First-principles data

compound  space group  system  theory  remark  result  expt.
Rh$_{2}$InAl  P4/mmm, tetragonal  -  r2SCAN meta-GGA  -  N(E$_{F}$) 0.30 per eV per atom  -
Li2ScTiS4  P2/m  -  HSE06 hybrid DFT  -  max abs(m) in Ti atomic spheres 0.81 μ_B  -
U$_{2}$CuAu$_{3}$  Fmmm, orthorhombic  -  r2SCAN meta-GGA  -  site magnetic moment (max.) 2.33 μ_B; net magnetization 0.00 T; magnitude of the spin polarization at the Fermi level 7 %; energetic preference for ferromagnetism over the lowest-lying alternative ordering -63 meV per magnetic atom  -
Hf$_{4}$Zn$_{3}$Ga  Pmmm, orthorhombic  -  r2SCAN meta-GGA  -  avg. Bader charge (Hf) 1.01 e; avg. Bader charge (Zn) -0.95 e; avg. Bader charge (Ga) -1.21 e  -
Al$_{0.4}$O$_{0.6}$ glass  -  Mo at the Al position (Mo$_{Al}$), mean value for the sites sampled  HSE06 hybrid DFT  this method missed its lab check; a learned potential made the glass  vertical (Franck–Condon) +3 → +2 transition level above the VBM 2.22 eV; E$_{CBM}$ − ε$_{vert}$(+3→+2) 3.24 eV; vertical (Franck–Condon) +2 → +1 transition level above the VBM 3.91 eV; E$_{CBM}$ − ε$_{vert}$(+2→+1) 1.55 eV; vertical (Franck–Condon) +1 → +2 transition level above the VBM 0.76 eV; E$_{CBM}$ − ε$_{vert}$(+1→+2) 4.70 eV  -
Ca$_{8}$Ga$_{3}$  P-1, triclinic  -  r2SCAN meta-GGA  -  minimum calcium–gallium bond distance d$_{min}$ 3.04 angstrom  -
C49 ZrSi$_{2}$  -  -  DFT-LDA  -  B$_{0}$ 141 GPa  -
V$_{6}$W$_{5}$Ru  Immm, orthorhombic  -  r2SCAN meta-GGA  -  Fermi-level DOS projected onto V 3d orbitals (per eV per V atom) 0.45; Fermi-level DOS projected onto W 5d orbitals (per eV per W atom) 0.35; Fermi-level DOS projected onto Ru 4d orbitals (per eV per Ru atom) 0.28  -
BaCa$_{4}$Mg$_{5}$  P4/mmm, tetragonal  -  r2SCAN meta-GGA  -  N(E$_{F}$) 0.77 per eV per atom  -
TiO$_{2}$  Pmmn, orthorhombic  -  HSE06+BSE  -  E$_{B}$ of the lowest-lying direct exciton 0.578 eV; lowest bright exciton energy 4.118 eV; n$_{BSE}$(589 nm) 2.435  TiO2 (P42/mnm): exciton binding 0.004 eV (by wavelength-modulated optical absorption, on a single crystal); TiO2 (anatase, I41/amd): refractive index 2.6 (at 589 nm, natural mineral)
InAlSb2  I-42d  self-trapped hole  r2SCAN+rVV10  no self-trapped carrier was found  E$_{ST}$ 0.00 eV  -
Ba$_{2}$AuSi$_{3}$  Fddd, orthorhombic  -  r2SCAN meta-GGA  -  barium 5p occupation number per atom 6.0; occupied Ba 5p band center relative to the Fermi level -13.61 eV; gold 5d occupation number per atom 9.7; occupied Au 5d band center relative to the Fermi level -5.02 eV; silicon 3p occupation number per atom 3.4; occupied Si 3p band center relative to the Fermi level -2.76 eV  -
full-Heusler NbFe$_{2}$Al  Fm-3m, cubic  (110)-plane biaxial strain: +2%  HSE06 hybrid DFT  -  density 7.477 g/cm^3; mean distance to the closest neighbouring atom 2.531 angstrom; shortest Nb nearest-neighbour distance 2.532 angstrom; maximum first-shell Nb–neighbour separation r$_{max}$ 2.581 angstrom; strain perpendicular to the (110) plane -1.035 %  -
Ge$_{3}$As$_{2}$Se$_{6}$  R-3m, rhombohedral  -  r2SCAN + spin-orbit coupling  The undoped crystal's own electrons and holes change the coefficient by 10 μV/K or more up to 10¹⁹ per cm³ at 600 K and up to 10²⁰ at 900 K, and the second set's often at heavier doping and lower temperature too. Those values hang on the gap, and on giving electrons and holes the same relaxation time. r2SCAN usually makes a gap too narrow. HSE06 gives these bands a gap of 0.54 eV  intrinsic conductivity normalised by the relaxation time τ at 300 K 0.0073 ×10¹⁸ per Ω m s; intrinsic conductivity normalised by the relaxation time τ at 600 K 0.45 ×10¹⁸ per Ω m s; intrinsic conductivity normalised by the relaxation time τ at 900 K 2.2 ×10¹⁸ per Ω m s  -
Pb$_{4}$SnTe$_{5}$  Immm, orthorhombic  -  PET-OMat-S (machine-learned potential)  -  B$_{0}$ 37 GPa  -
Fe9C2  P321  -  r2SCAN with spin-orbit coupling, self-consistent  -  MCA constant K from self-consistent r2SCAN calculations 2.96 MJ/m³; MAE per magnetic atom (r2SCAN, self-consistent) 0.244 meV  -
KCuPuBr$_{5}$  C2/c, monoclinic  -  r2SCAN+rVV10  -  total magnetic moment per atom 0.62 μB per atom  -
MgMnTe$_{2}$  P-4m2, tetragonal  -  r2SCAN+rVV10  without LO-TO splitting  ω$_{max}$(Γ) 266 cm-1  -
BiMg$_{2}$ZrO$_{6}$  R3, rhombohedral  -  HSE06 hybrid DFT  -  max abs(m) in O atomic spheres 0.19 μ_B; max abs(m) in Bi atomic spheres 0.12 μ_B  -
Mg$_{3}$Sb$_{2}$  P-3m1, trigonal  Mg vacancy (V$_{Mg}$), Wyckoff position 1a (0, 0, 0)  r2SCAN+rVV10 with HSE06 band edges  -  E(−/0) - E$_{VBM}$ 0.01 eV; E$_{CBM}$ - E(−/0) 0.62 eV; E(2−/−) - E$_{VBM}$ 0.02 eV; E$_{CBM}$ - E(2−/−) 0.60 eV  -
Fe15Co  Pm-3m  -  r2SCAN meta-GGA  -  Fermi-level DOS projected onto Fe 3d orbitals (per eV per Fe atom) 0.65; Fermi-level DOS projected onto Co 3d orbitals (per eV per Co atom) 0.40  -
Mg$_{2}$Si(111) (Fm-3m) grown on NiPS$_{3}$(001) (C2/m)  -  -  r2SCAN+rVV10 with HSE06 band edges  -  VBM of Mg$_{2}$Si relative to NiPS$_{3}$ 1.99 eV; CBM of Mg$_{2}$Si relative to NiPS$_{3}$ -0.469 eV  -
C$_{6}$H$_{5}$OF(11-2) surface  P2$_{1}$, monoclinic  -  r2SCAN+rVV10  -  specific surface energy 0.17 J m⁻²  -
ZnPtF$_{6}$  R-3, rhombohedral  Pt-on-Zn antisite defect (Pt$_{Zn}$)  r2SCAN with HSE06 band edges  further charges may be stable  0–0 transition energy for electron capture starting from charge state +1 2.28 eV; lattice relaxation energy for electron capture by the +1 charge state 0.63 eV; average vibrational quantum for electron capture by a centre of charge +1 51 meV; lower limit on the Huang–Rhys factor for electron capture by a center of charge +1 12.3; classical nonradiative multiphonon (NMP) barrier for electron capture in charge state +1 1.08 eV; PL peak position for radiative electron capture by the +1 charge state 1.65 eV  -
Pt$_{2}$TeSe  R3m, rhombohedral  -  r2SCAN+rVV10  -  CIELAB lightness L* 82; a* (CIELAB colour) -4; CIELAB yellow-blue coordinate b* 2; CIELAB chroma 5  -
NaCaBiO3  C2/c  -  r2SCAN meta-GGA  -  V$_{zz}$(Na) 0.60 ×10²¹ V/m²; (V$_{xx}$ − V$_{yy}$)/V$_{zz}$ at the Na site 0.02; absolute value of the nuclear quadrupole coupling constant of sodium 1.52 MHz; highest-frequency Na NQR line 0.760 MHz; V$_{zz}$(Ca) 1.98 ×10²¹ V/m²; (V$_{xx}$ − V$_{yy}$)/V$_{zz}$ at the Ca site 0.36  -
HfZrO$_{4}$(001) (P2$_{1}$) on top of Nb(100) (Im-3m)  -  -  r2SCAN+rVV10  this method missed its lab check  electronic contribution to the film's out-of-plane dielectric constant 4.79  -
Lu$_{3}$B$_{5}$O$_{12}$  Pmna, orthorhombic  B vacancy (V$_{B}$), 8i position, fractional coordinates 0.2, 0.47, 0.85  HSE06 hybrid DFT  further charges may be stable  E(+/3+) - E$_{VBM}$ 0.25 eV; E$_{CBM}$ - E(+/3+) 6.92 eV; E(−/+) - E$_{VBM}$ 1.63 eV; E$_{CBM}$ - E(−/+) 5.54 eV; E(2−/−) - E$_{VBM}$ 1.97 eV; E$_{CBM}$ - E(2−/−) 5.20 eV  -
AuPd  P-6m2, hexagonal  -  r2SCAN meta-GGA  -  average DOS within approximately ±0.2 eV of the Fermi level 0.576 states/eV per atom; ⟨v$_{F}$⟩ 5.473 10⁵ m/s; G$_{Hill}$ 41.91 GPa; E$_{Hill}$ 116.2 GPa; elastic tensor component C$_{11}$ 235.1 GPa; elastic tensor component C$_{12}$ 147.0 GPa  -
FeCo2Ga  Fm-3m  at 6 GPa  r2SCAN meta-GGA  -  mean atomic volume 11.1 Å3/atom  FeCo2Ga (Fm-3m) at ambient pressure: volume 11.80 Å³/atom (diffraction)
SrPdPt3B  P6/mmm  -  r2SCAN meta-GGA  -  N(E$_{F}$) 0.38 per eV per atom  -
ScNb$_{6}$Sn$_{6}$  P6/mmm, hexagonal  -  r2SCAN meta-GGA  -  elastic modulus c$_{11}$ 241 GPa; elastic modulus c$_{12}$ 85.3 GPa; elastic modulus c$_{13}$ 56.0 GPa; elastic modulus c$_{33}$ 222 GPa; elastic modulus c$_{44}$ 71.9 GPa  -